Computed values

Q: What does r2SCAN give for tetragonal MgPdPt4As (P4/mmm)?
A: The resistivity times mean free path along worst axis is 18.3 ×10⁻¹⁶ Ω m².

Task: estimate the r2SCAN result for the 193Ir Mössbauer spectrum of tetragonal GaCrIrO6 (P4_2nm).
Answer: isomer shift against Ir metal (Ir) 0.18 mm/s

Task: estimate the r2SCAN result for Ca5YbO6 (C2/m).
Answer: states at the Fermi level per eV per atom of its element (Ca 3d) 0.010, states at the Fermi level per eV per atom of its element (Yb 5d) 0.003, states at the Fermi level per eV per atom of its element (Yb 4f) 2.68 and states at the Fermi level per eV per atom of its element (O 2p) 0.004

Task: estimate the r2SCAN result for monoclinic La2Y3Au2 (C2/m).
Answer: states at the Fermi level 0.93 per eV per atom

Q: What does r²SCAN+U give for trigonal MgSnVF6 (P-31c)?
A: The electron mass (in the ab plane) is 0.90 m_e and the electron mass (along c) is 0.85 m_e.

Task: estimate the HSE06 result for hexagonal K3Nb3O6(BO3)2 (10-10) (P-62m) (terminated by half a layer of O over K, from the bulk band edges).
Answer: surface ionization energy 8.00 eV

Q: What does r²SCAN+SOC give for n-type carriers in tetragonal La5GaSe8 (I-4)?
A: The Seebeck coefficient at 300 K (doping 1e+18 per cm³) is -453 μV/K, the Seebeck coefficient at 300 K (doping 1e+19 per cm³) is -260 μV/K, the Seebeck coefficient at 300 K (doping 1e+20 per cm³) is -102 μV/K and the Seebeck coefficient at 300 K (doping 1e+21 per cm³) is -62 μV/K.

Q: What does r2SCAN give for Pt3Zn3Ga (R-3m)?
A: The nearest neighbours (Pt–Ga) is 2.60 Å and the nearest neighbours (Pt–Zn) is 2.60 Å.

Task: estimate the r²SCAN shifted to the HSE06 gap result for tetragonal NaLiTeF6 (P4_2nm).
Answer: onset of direct absorption at 1 per μm 5.40 eV, calculated onset above band gap 0.01 eV, onset of direct absorption at 10 per μm 5.40 eV, direct absorption at 589 nm 0.00 per μm and efficiency of an ideal solar cell 0.5 μm thick by direct absorption 0.0 %

Q: What does r²SCAN+rVV10 give for the interface between Sb(0001) and fluorite-structured CeO2(111)?
A: The spacing is 2.27 Å.

Q: What does r²SCAN with HSE06 band edges give for the Pt_Ba defect in orthorhombic Ba4PtTi2O10 (Cmce) (Wyckoff site 8f, x = 0, y = 0.23, z = 0.1)?
A: The zero phonon line (hole capture at charge -2) is 1.89 eV, the relaxation energy (hole capture at charge -2) is 0.73 eV, the mean phonon energy (hole capture at charge -2) is 52 meV, the lower bound on the Huang Rhys factor (hole capture at charge -2) is 14.1, the classical barrier to nonradiative capture (hole capture at charge -2) is 0.46 eV and the emission peak if radiative (hole capture at charge -2) is 1.16 eV.

Q: What does HSE06+SOC give for Mg0.25Zn0.75O/ZnO, coherently strained to (0001)-oriented GaN?
A: The electron barrier from the first layer into the second is -0.338 eV, the calculated first layer's gap is 3.022 eV and the calculated second layer's gap is 2.459 eV.

Task: estimate the r2SCAN result for Mg3Zr2In3 (Pmmm) (remark: metallic, and in good metals electrons carry most of the heat).
Answer: bulk over shear modulus 1.41, longitudinal sound speed 5.03 km/s, transverse sound speed 3.04 km/s, mean sound speed 3.36 km/s, Debye temperature 360 K and minimum lattice thermal conductivity 0.80 W/(m K)

Q: What does r²SCAN+SOC give for electrons in YAl3N4 (Cm)?
A: The highest power factor over relaxation time (300 K) is 2.2 ×10¹⁰ W/(m K² s), the highest power factor over relaxation time (600 K) is 6.0 ×10¹⁰ W/(m K² s) and the highest power factor over relaxation time (900 K) is 11 ×10¹⁰ W/(m K² s).

Task: estimate the r²SCAN+rVV10 result for monoclinic K2Cu2MnTe4 (C2/m).
Answer: net magnetic moment 0.40 μB per atom

Q: What does r2SCAN give for monoclinic Ag2Ga4Al3 (C2/m)?
A: The mean Bader charge (Ag) is -0.62 e, the mean Bader charge (Ga) is -0.34 e and the mean Bader charge (Al) is 0.87 e.

Q: What does r2SCAN give for AgZn2InS4 (I-42m) (remark: signs depend on the cell's orientation)?
A: The electrons' part of the Pockels coefficient (r41) is 1.44 pm/V and the electrons' part of the Pockels coefficient (r63) is 1.47 pm/V.

Q: What does r²SCAN+rVV10 give for monoclinic SnIrTe (P2_1/c)?
A: The volume is 22.5 Å³ per atom.

Task: estimate the r2SCAN result for YPd7Te2 (I4/mmm).
Answer: width of hyperbolic range 0.00 eV and mean interband ε2 from 800 to 2500 nm 25

Task: estimate the r²SCAN+SOC result for monoclinic Sn3SeS3 (P2_1/m) (remark: The undoped crystal's own electrons and holes change the coefficient by 10 μV/K or more up to 10¹⁹ per cm³ at 300 K, up to 10²⁰ at 600 K and up to 10²⁰ at 900 K, and the second set's often at heavier doping and lower temperature too. Those values, of which some even have their sign reversed, hang on the overlap, and on giving electrons and holes the same relaxation time. r2SCAN can close a real gap. HSE06 gives these bands a gap of 0.20 eV).
Answer: undoped Seebeck coefficient (300 K) 37 μV/K, undoped Seebeck coefficient (600 K) 9 μV/K and undoped Seebeck coefficient (900 K) -11 μV/K

Task: estimate the HSE06+D3 result for delafossite LaCuO2 (R-3m).
Answer: volume 17.6 Å³ per atom
Measurements on LaCuO2 (R-3m) find a volume of 18.10 Å³/atom (diffraction).

Q: What does r2SCAN give for the Na_Zn-Li_Zn complex in wurtzite ZnO (P6_3mc) (remark: Li_Zn probably holds its hole too weakly here; a level of Na_Zn may be missing)?
A: The binding energy (positive if they attract) (Li_Zn(-1) + Na_Zn(-1) → Li_Zn–Na_Zn(-2)) is -0.51 eV.

Task: estimate the PBEsol on HSE06 bands result for electrons in ZnAl2O4 spinel (Fd-3m).
Answer: highest phonon energy 103 meV

Q: What does r2SCAN give for BaMnAgAs2 (I-4m2)?
A: The field gradient Vzz (Ba) is 0.36 ×10²¹ V/m², the field gradient's asymmetry (Ba) is 0.00, the quadrupole coupling size (Ba) is 2.05 MHz, the highest NQR line (Ba) is 1.02 MHz, the field gradient Vzz (Mn) is 1.52 ×10²¹ V/m² and the field gradient's asymmetry (Mn) is 0.00.

Task: estimate the r²SCAN+rVV10 and r²SCAN result for orthorhombic Cs2ZrSe3 (Cmcm).
Answer: electron Frohlich coupling 3.10, electron polaron binding 55 meV, hole Frohlich coupling 3.18, hole polaron binding 55 meV and mean longitudinal polar phonon 18 meV

Q: What does r²SCAN+rVV10 give for La5RhTe4 (I4/mmm)?
A: The wavelength (dip in reflectance) is 530 nm and the reflectance (dip in reflectance) is 22 %.

Task: estimate the HSE06 result for monoclinic MnCO3 (P2/c) (ferromagnetic alignment).
Answer: net magnetic moment 1.00 μB per atom

Task: estimate the HSE06 result for orthorhombic La4RuAg3 (Pmm2).
Answer: density of states within about 0.2 eV of the Fermi level 0.622 states/eV per atom

Q: What does r2SCAN give for rhombohedral Ba2NiIrGa6 (R-3m)?
A: The permittivity at 633 nm (ε1) is 5.9 and the permittivity at 633 nm (ε2) is 21.

Task: estimate the r²SCAN+rVV10 with HSE06 band edges result for I4/mmm Y2BiO2(103) on P-3m1 CaCd2As2(0001) (remark: this method failed a lab check: a barrier's change between two metals on one substrate).
Answer: electron barrier 0.46 eV and hole barrier 0.45 eV

Q: What does r²SCAN+U give for monoclinic Ca2CoZrO6 (P2_1/c)?
A: The electron density of states mass is 1.2 m_e, the effective density of conduction states at 300 K is 3.4e+19 per cm³, the distance to the next conduction band of its spin is 0.03 eV, the hole mass is 5.0 m_e, the hole density of states mass is 5.1 m_e and the effective density of valence states at 300 K is 2.9e+20 per cm³.

Q: What does r2SCAN give for Mg6SSeTe4 (P3m1) (+2.25% shear strain between [0001] and [11-20])?
A: The mean electron effective mass is 0.28 electron masses.